DFT results

* orthorhombic La2MgSn2Zn (No. 71): SOGGA mean atomic volume 26.2 Å^3/atom
* tetragonal AuTi2Zn (No. 123): r2SCAN mean atomic volume 16.1 Å^3/atom
* monoclinic AgAuSe2Te2 (No. 13): r²SCAN+rVV10 mean atomic volume 25.8 Å^3/atom
* tetragonal Co2InZr2 (No. 127): r2SCAN mean atomic volume 17.4 Å^3/atom
* triclinic F2NbS2 (No. 2), at 1 gigapascals: rev-vdW-DF2 mean atomic volume 16.3 Å^3/atom
* cubic Li4O16Pb12Si (No. 217): r2SCAN mean atomic volume 16.5 Å^3/atom
* orthorhombic In4SSe (No. 38): HSE06 mean atomic volume 26.1 Å^3/atom
* monoclinic BaLi9Zn3 (No. 12): r2SCAN mean atomic volume 20.4 Å^3/atom
* orthorhombic Pd2W (No. 71), +1% (001) biaxial strain: r2SCAN mean atomic volume 15.0 Å^3/atom
* ZrO2 (C2/m): rigid-ion Morse (force field) mean atomic volume 15.1 Å^3/atom [measured: ZrO2 (P21/c): volume = 11.72 Å³/atom (diffraction)]
* rhombohedral Ca2InRh3 (No. 166): MS-B86bl mean atomic volume 19.4 Å^3/atom
* In2GaAl2BAs6 (Cm): SOGGA11 mean atomic volume 22.8 Å^3/atom
* trigonal BiFeO6Pt (No. 163): r²SCAN+U mean atomic volume 11.7 Å^3/atom
* Ba2Co(SeO3)2Cl2 (Pnnm): r²SCAN+U mean atomic volume 17.9 Å^3/atom [measured: volume = 17.72 Å³/atom (293 K, diffraction)]
* triclinic C4H6CdO6 (No. 2): r²SCAN+rVV10 mean atomic volume 9.6 Å^3/atom
* orthorhombic BCo3O5 (No. 55): r²SCANh mean atomic volume 9.1 Å^3/atom [measured: volume = 9.47 Å³/atom (diffraction)]
* MnPt1−xIrx (x = 0.75) (No. 123), random solid solution: r2SCAN mean atomic volume 13.8 Å^3/atom
* Fe2Se3 (R-3c): r2SCAN mean atomic volume 19.9 Å^3/atom
* monoclinic Co4GaSc4 (No. 12): r2SCAN mean atomic volume 16.3 Å^3/atom
* monoclinic GeN8Si4Sn (No. 6), -1% uniaxial deformation along [100]: PET-MAD-S 1.6+D3(BJ) (machine-learned potential) mean atomic volume 11.4 Å^3/atom
* tetragonal GeMn8 (No. 139), -0.8% (001) biaxial strain: r2SCAN mean atomic volume 10.8 Å^3/atom
* hexagonal CoHf3Sb2Zr3 (No. 189): r2SCAN mean atomic volume 20.8 Å^3/atom
* Y4GaS2 (Cmcm): r2SCAN mean atomic volume 24.1 Å^3/atom
* monoclinic Br6K2NaU (No. 14): r²SCAN+U mean atomic volume 34.6 Å^3/atom